Computed values

Task: estimate the DFT-r2SCAN result for Na2CuP2O7 [C2/c].
Answer: 44 component of the elastic stiffness tensor in Voigt notation 39.0 GPa, 55 component of the elastic stiffness tensor in Voigt notation 25.9 GPa, 66 component of the elastic stiffness tensor in Voigt notation 25.2 GPa, 15 component of the elastic stiffness tensor in Voigt notation 10.1 GPa, 25 component of the elastic stiffness tensor in Voigt notation -2.6 GPa and 35 component of the elastic stiffness tensor in Voigt notation 21.9 GPa

Task: estimate the DFT-r2SCAN result for CmSi$_{3}$N$_{5}$ [P2$_{1}$2$_{1}$2$_{1}$, orthorhombic].
Answer: effective mass of holes in the c direction 2.0 m0, hole mass along the b-axis 3.5 m0 and hole eff. mass (a direction) 12 m0

Q: What does DFT-HSE06 give for marcasite RuP$_{2}$ (single point on the r2SCAN geometry)?
A: The calculated minimum direct energy gap is 1.78 eV.

Task: estimate the DFT-r2SCAN result for Mg$_{2}$HgCdS$_{4}$ [I$\bar{4}$2m, tetragonal].
Answer: EFG V$_{zz}$ (Mg) 0.39 ×10²¹ V/m², (V$_{xx}$ − V$_{yy}$)/V$_{zz}$ at the Mg site 0.00, size of the Mg NMR quadrupolar coupling C$_{Q}$ 1.89 MHz, highest Mg NQR frequency 0.567 MHz, EFG V$_{zz}$ (Cd) -1.82 ×10²¹ V/m² and (V$_{xx}$ − V$_{yy}$)/V$_{zz}$ at the Cd site 0.00

Task: estimate the r²SCAN+rVV10 result for YPSe3S [P-1] (at 600 K).
Answer: phonon frequency at which cumulative κ$_{lat}$ reaches 50% of the total 31 1/cm and phonon frequency at which cumulative κ$_{lat}$ reaches 90% of the total 102 1/cm

Task: estimate the DFT-r2SCAN result for Na$_{2}$Gd$_{2}$Ti$_{3}$O$_{10}$ [I4/mmm, tetragonal].
Answer: avg. Bader charge (Na) 0.89 e, avg. Bader charge (Gd) 2.21 e, avg. Bader charge (Ti) 2.31 e and avg. Bader charge (O) -1.31 e

Task: estimate the DFT-r2SCAN result for LaNi$_{2}$Si$_{2}$ [I4/mmm, tetragonal].
Answer: calculated band gap 0.0 eV

Task: estimate the DFT-PBEsol result for Mg5Cd [Amm2] (on the lattice of Mg5In).
Answer: bulk modulus 35 GPa

Task: estimate the r²SCAN + spin-orbit coupling result for electrons in Cu2ZnGeSe2S2 [Pmn21] (remark: The undoped crystal's own electrons and holes change the coefficient by 10 μV/K or more up to 10¹⁸ per cm³ at 900 K, and the second set's often at heavier doping and lower temperature too. Those values hang on the gap, and on giving electrons and holes the same relaxation time. r2SCAN usually makes a gap too narrow. HSE06 gives these bands a gap of 1.45 eV).
Answer: Seebeck coefficient S at T = 300 K and doping concentration 1e+18 cm⁻³ -243 μV K⁻¹, Seebeck coefficient S at T = 300 K and doping concentration 1e+19 cm⁻³ -91 μV K⁻¹ and Seebeck coefficient S at T = 300 K and doping concentration 1e+20 cm⁻³ -61 μV K⁻¹

Q: What does DFT-r2SCAN give for Nb$_{12}$Al$_{3}$Sn [Pmmm, orthorhombic]?
A: The Re ε$_{r}$ at 633 nm wavelength is -0.36 and the imaginary dielectric function ε$_{2}$(633 nm) is 28.

Task: estimate the DFT-r2SCAN result for MgTa$_{2}$O$_{6}$ [Amm2, orthorhombic] (remark: without LO-TO splitting).
Answer: top zone-centre optical mode 975 1/cm

Task: estimate the PET-OMat-S (machine-learned potential) result for cubic K$_{2}$SnCl$_{6}$ ((001) plane strained biaxially by +2%).
Answer: atomic volume 31 Å3/atom
Experiment gives unstrained K2SnCl6 (Fm-3m) a volume of 27.45 Å³/atom (diffraction).

Q: What does r²SCAN+rVV10 give for Pt$_{3}$Sn(111) on polar orthorhombic hafnia-type ZrO$_{2}$(210)?
A: The equilibrium interface separation d$_{eq}$ is 2.07 Å.

Q: What does DFT-r2SCAN give for Ca$_{2}$NiRh [Immm, orthorhombic] (remark: doubtful: the k-mesh, or the interpolation on it, may be too coarse)?
A: The lattice constant a is 4.792 Å, the length of lattice vector b is 4.783 Å and the unit-cell edge length c is 6.810 Å.

Task: estimate the DFT-r2SCAN result for Pd$_{6}$AuAl$_{2}$ [Fmmm, orthorhombic].
Answer: calculated band gap 0.0 eV

Q: What does HSE06 + spin-orbit coupling give for BaPtS$_{2}$ [Cmcm, orthorhombic]?
A: The intrinsic Seebeck coefficient at 600 K is -109 μV K⁻¹ and the intrinsic Seebeck coefficient at 900 K is -94 μV K⁻¹.

Task: estimate the r²SCAN+rVV10 result for Ru(10$\bar{1}$0)/Si(100) (remark: this method failed a lab check: work of separation).
Answer: ideal work of separation (W$_{sep}$) 4.19 J/m²

Q: What does DFT-HSE06 give for Ni$_{4}$ZnSb [C2/m, monoclinic]?
A: The calculated band gap is 0.0 eV.

Task: estimate the r²SCAN shifted to the HSE06 gap + spin-orbit coupling result for RbInI$_{4}$ [R3c, rhombohedral].
Answer: static index of refraction (electronic only) 1.96, ε$_{∞}$ 3.84, n(589 nm) 2.05, optical birefringence (λ → ∞) 0.012, 589 nm birefringence 0.019 and Abbe number V$_{d}$ 13

Task: estimate the DFT-HSE06 result for YScO$_{3}$ [Ibca, orthorhombic].
Answer: calculated minimum direct energy gap 5.64 eV

Q: What does DFT-HSE06 give for LiPuN2 [I41/amd]?
A: The calculated band gap is 0.3 eV.

Task: estimate the DFT-HSE06 result for the (010) surface of ZnFe2(AsO4)2(OH)2 [P21/c] (ending in O over FeAsO3H, from the bulk band edges).
Answer: CBM depth below vacuum 5.1 eV

Task: estimate the r²SCAN + spin-orbit coupling result for KAlAs$_{2}$O$_{7}$ [P$\bar{1}$, triclinic].
Answer: E$_{g}$ (r2SCAN+SOC) 4.21 eV

Task: estimate the DFT-r2SCAN result for NbPt$_{3}$ [P2$_{1}$/m, monoclinic].
Answer: DOS(E$_{F}$) (with SOC) 0.39 per eV per atom and cohesive energy with SOC 6.15 eV per atom

Task: estimate the DFT-r2SCAN result for SrNi$_{4}$P$_{6}$ [C2/c, monoclinic].
Answer: hole mass along the b-axis 0.48 m0, m$_{h}$ at 24° to [100] 0.63 m0 and hole eff. mass (12° from [101]) 0.89 m0

Task: estimate the DFT-r2SCAN result for a random alloy of Mn$_{0.25}$Fe$_{0.75}$CoP [Pnma, orthorhombic].
Answer: mixing energy 0.4 meV atom⁻¹, alloy interaction parameter 0.007 eV per shared site, total spin moment per atom 0.82 μ_B/atom, mass density 7.37 g/cm³ and relative excess volume V^E/V$_{Vegard}$ 0.3 %

Task: estimate the r²SCAN+rVV10 result for amorphous Ga$_{0.66}$Zn$_{0.18}$In$_{0.08}$Sn$_{0.08}$O$_{1.45}$ (remark: a learned potential made the glass).
Answer: ρ 5.588 g/cm³, E-modulus 108.047 GPa, average coordination number of the cations 4.701, average bond length d$_{avg}$ 1.948 Å and E$_{form}$ -1.899 eV per atom

Task: estimate the DFT-r2SCAN result for Mg$_{2}$Zn$_{4}$S$_{3}$Te$_{3}$ [P3m1, trigonal] (remark: without LO-TO splitting).
Answer: top zone-centre optical mode 386 1/cm

Task: estimate the DFT-r2SCAN result for Ca3Ag4Al2 [C2/m].
Answer: 46 component of the elastic stiffness tensor in Voigt notation -4.9 GPa

Q: What does DFT-r2SCAN give for NiIrSi [Pnma, orthorhombic]?
A: The width of the photon-energy range with hyperbolic dispersion is 0.00 eV and the average interband contribution to Im(ε) in the 800–2500 nm range is 41.

Q: What does DFT-r2SCAN give for MgTi4GaC2 [P-6m2]?
A: The mass density is 4.42 g/cm³.

Q: What does DFT-HSE06 give for Ru$_{2}$NiCu$_{5}$ [P3m1, trigonal] (remark: doubtful: it includes the strain energy of another functional's geometry)?
A: The formation enthalpy is 0.2 eV per atom.